First-principles data

* ZrSi₂(010)/Si(001), Cl interstitial at the interface, areal density 1.69 × 10¹⁴ cm⁻²: HSE (remark: another sort of site lies lower; the contact is strongly strained; a lone dopant may differ; an idealized interface; the same calculation in r2SCAN failed its lab check) dopant energy difference (ZrSi₂ interior minus Si interior) -1.37 eV
* C14 VBe2 in P63/mmc: r²SCAN bulk modulus B 155 GPa
* Pb₂InAlS₅ in Cmc2₁: r²SCAN mean Pb Bader volume 24.3 Å³, mean In Bader volume 15.2 Å³, mean Al Bader volume 5.2 Å³, mean S Bader volume 28.5 Å³
* Y2GeO5 in Cmc21, +1% biaxial strain in the (001) plane: GGA-PBEsol strain energy 1.916 meV atom⁻¹, avg. in-plane stress (+ = tension) 2.281 GPa
* In₄Ge in C2/m: r²SCAN interband imaginary permittivity ε″ at 3 eV 8.2, interband imaginary permittivity ε″ at 5 eV 1.3
* MoFeSi in F4̄3m, absolute temperature 600 K: r²SCAN median free path of the heat carriers 27 nm, median group velocity of heat-carrying phonons 3.8 km/s, median relaxation time of heat-carrying phonons 7.1 ps
* PbTiO3 in P21/m: r²SCAN ΔEf -2.53 eV atom⁻¹; vs lab value: PbTiO3 (P4mm): formation enthalpy -1194 kJ/mol (298 K, Kubaschewski's thermochemical tables)
* Pd₇GeSb₂ in I4/mmm: r²SCAN distance between the nearest palladium and antimony atoms 2.67 Å, distance between the nearest palladium and germanium atoms 2.75 Å, minimum Pd–Pd interatomic distance 2.75 Å
* La(CN2)Cl in P21/m: r²SCAN root-mean-square displacement of La along one axis at 0 K 0.035 Å, root-mean-square displacement of C along one axis at 0 K 0.057 Å, root-mean-square displacement of N along one axis at 0 K 0.062 Å, root-mean-square displacement of Cl along one axis at 0 K 0.055 Å
* MgCo₄O₈ in C2/m: r²SCAN+U shifted to the HSE06 gap refractive index at 589 nm for light polarized nearly perpendicular to the ab plane 2.62, n (λ = 589 nm, E at 9° to a) 2.92, refractive index n along [010] at λ = 589 nm 2.99
* Ca₈Ag₂Ga in Cm: r²SCAN distance between the nearest calcium and silver atoms 3.03 Å, distance between the nearest calcium and gallium atoms 3.14 Å
* LiGaSnSe4 in I-4: r²SCAN+rVV10 distance to the convex hull 25 meV atom⁻¹, crystal binding energy relative to isolated atoms 3.46 eV atom⁻¹, crystallographic density Dx 4.65 g/cm^3, spin-orbit-corrected formation energy per atom -0.759 eV atom⁻¹
* glassy Zr₁₈.₁₈Al₁₈.₁₈O₆₃.₆₄, Hf dopant on a Zr site, mean of the individual site values: HSE (remark: this method missed its lab check; a learned potential made the glass; only 3 of 6 sites gave a value) ε_vert(+1→0) − E_VBM 2.31 eV, E_CBM − ε_vert(+1→0) 2.89 eV
* V₂NiGe in P4/mmm: r²SCAN real permittivity ε′ at 633 nm 0.36, imaginary part of the dielectric function at 633 nm 27
* ordered In₀.₂₅Al₀.₇₅P in P3m1: SG4 lowest zone-center optical phonon frequency (negative if imaginary) 51.72 cm^-1
* FeTaO4 in C2/m: HSE largest sphere-integrated Fe moment magnitude 3.96 Bohr magnetons, largest sphere-integrated O moment magnitude 0.10 Bohr magnetons; vs lab value: FeTaO4 (P42/mnm): ordered moment 2.96 μB (for Fe, 77 K)
* Sr2MgWO6 in P21/c: r²SCAN distance to the convex hull 0.0 meV atom⁻¹, crystal binding energy relative to isolated atoms 6.05 eV atom⁻¹, crystallographic density Dx 6.43 g/cm^3, spin-orbit-corrected formation energy per atom -3.013 eV atom⁻¹
* In₄TeSe₂ in Pnnm: r²SCAN+rVV10 bulk modulus B 34 GPa
* Ag₅Au₆Ge in Immm: r²SCAN unscreened Drude plasma energy 6.03 eV, lowest of the three principal unscreened plasma energies 5.81 eV, plasmonic quality factor −ε1/ε2 at 633 nm 1.6, solar-weighted absorptance of an optically thick sample 23 %, visible light transmission (VLT) through a 10 nm film 37 %, hyperbolic bandwidth 0.00 eV
* Cu₂Sc₂O₅ in Pna2₁: r²SCAN distance to the convex hull 40 meV atom⁻¹, crystal binding energy relative to isolated atoms 5.78 eV atom⁻¹, crystallographic density Dx 4.89 g/cm^3
* Ba₂EuPaO₆ in P2₁/c: r²SCAN volume 17.1 Å3/atom
* WPdPt6 in P4/mmm: r²SCAN EFG asymmetry parameter η at the W site 0.00, Vzz at the Pd nucleus -1.00 ×10²¹ V/m², EFG asymmetry parameter η at the Pd site 0.00, Pd quadrupolar coupling constant CQ (absolute value) 15.9 MHz, highest ν_NQR(Pd) 4.77 MHz
* Cs2NaLi3Sb2 in Pm: r²SCAN+rVV10 electron effective mass at 2° from [101] 0.22 mₑ, electron effective mass at 2° from [101̄] 0.26 mₑ, electron effective mass along the b axis 0.35 mₑ
* ScPdGe in P-62m, neutral Ge vacancy, site 1a at 0 0 0, Ge-rich: r²SCAN formation energy without structural relaxation 1.99 eV, change in net magnetic moment 0.0 Bohr magnetons